| Formula | Symmetry | Case | Functional | Theoretical band gap [eV] | lab value |
|---|---|---|---|---|---|
| tetragonal Li$_4$CuCl$_5$ (lithium copper chloride) | I4/m | - | DFT-HSE06 | 4.3 | - |
| tetragonal TlLa$_5$Se$_8$ (thallium lanthanum selenide) | I$\bar{4}$ | - | r2SCAN+rVV10 | 1.5 | - |
| altaite (lead telluride) | - | (001) surface plane, t$_{film}$ = 6.6 Å | RPBE | 1.3 | bulk PbTe (rock salt, Fm-3m): band gap = 0.32 eV (300 K, earlier experiment) |
| triclinic TaSe$_2$Cl$_2$ | P$\bar{1}$ | - | DFT-HSE06 | 1.6 | - |
| rhombohedral LiAgNb$_2$O$_6$ (lithium silver niobium oxide) | R$\bar{3}$ | - | r2SCAN+rVV10 | 3.0 | - |
| rutile germanium dioxide | - | - | GLLB-SC | 3.4 | band gap = 4.68 eV (rutile) |
| cubic K$_3$SbCl$_6$ | Fm$\bar{3}$m | - | HSE06@PBE | 4.2 | - |
| Li4SO | P4/mmm | - | DFT (LDA) | 2.6 | - |
| half-Heusler HfPtGe | - | -1% biaxial strain parallel to (110) | DFT-PBE | 1.1 | - |
| rhombohedral alumina | R3m | (11$\bar{2}$0) surface plane, t$_{film}$ = 9.0 Å | HSE06@PBE | 5.1 | bulk Al2O3 (α, R-3c): band gap = 8.8 eV (direct) |
| NiSeI | Pmmn | - | r2SCAN+rVV10 | 0.0 | - |
| BrHgO3P | P2_1 | - | DFT-HSE06 | 3.5 | - |
| AlSbO4 | I41md | - | DFT-HSE06 | 3.6 | - |
| rocksalt magnesium selenide | Fm$\bar{3}$m | - | DFT-PBEsol | 1.8 | MgSe (zinc blende, F-43m): band gap = 4.05 eV (300 K) |
| GeF3 | P21/c | - | DD-r2SCANH with spin-orbit coupling | 7.8 | - |
| monoclinic PtI$_8$ (platinum iodide) | C2/m | - | r2SCAN+D4 | 0.7 | - |
| triclinic PbCuAsO$_4$ | P$\bar{1}$ | - | DFT-HSE06 | 3.3 | - |
| orthorhombic germylene | Pnma | - | DFT-HSE06 | 3.4 | - |
| AlBN2 | P3m1 | -2.25% uniaxial strain along [1-100], other dimensions held | GW (G0W0 from PBE) | 5.4 | - |
| orthorhombic BaSbO$_2$Cl | Cmcm | - | DFT-HSE06 | 4.0 | - |
| orthorhombic dimolybdenum nitride | Pnnm | - | DFT-PBEsol | 0.0 | Mo2N (phase not stated): band gap = 0 eV (a metal, no gap) |
| orthorhombic CdInBr$_3$ (cadmium indium bromide) | Cmcm | - | DD-RSH-CAM with spin-orbit coupling | 3.8 | - |
| NaInCl4 | P3m1 | - | HSEsol | 1.2 | - |
| trigonal rubidium hexafluorotitanate | P$\bar{3}$m1 | - | r2SCAN+rVV10 | 5.5 | - |
| LiAsO3 | Pnma | - | DFT-HSE06 | 3.6 | - |
| cubic perovskite CsCaBr3 | Pm-3m | - | HSE06@PBE | 5.6 | - |
| monoclinic ScAgI$_4$ (scandium silver iodide) | P2/m | - | DFT-HSE06 | 1.9 | - |
| orthorhombic Li$_7$N$_2$Cl | Cmmm | - | r2SCANh | 3.0 | - |
| trigonal SiGe | P$\bar{3}$m1 | biaxially strained by +3% in the (0001) plane, cell otherwise fixed | DFT-r2SCAN | 0.0 | Si0.5Ge0.5 (alloy, amorphous): optical gap = 1.45 eV (film, hydrogenated a-Si,Ge:H, about 50 at.% Ge, glow discharge, Tauc plot) |
| rhombohedral KHg$_4$As$_3$ (potassium mercury arsenide) | R$\bar{3}$m | - | DFT-r2SCAN | 0.0 | - |
| monoclinic MgZn$_2$Be$_2$Se$_5$ (magnesium zinc beryllium selenide) | C2 | - | r2SCANh | 3.7 | - |
| zircon-type LuPO4 | I41/amd | - | mBJ | 8.4 | band gap = 8.27 eV (approximate) |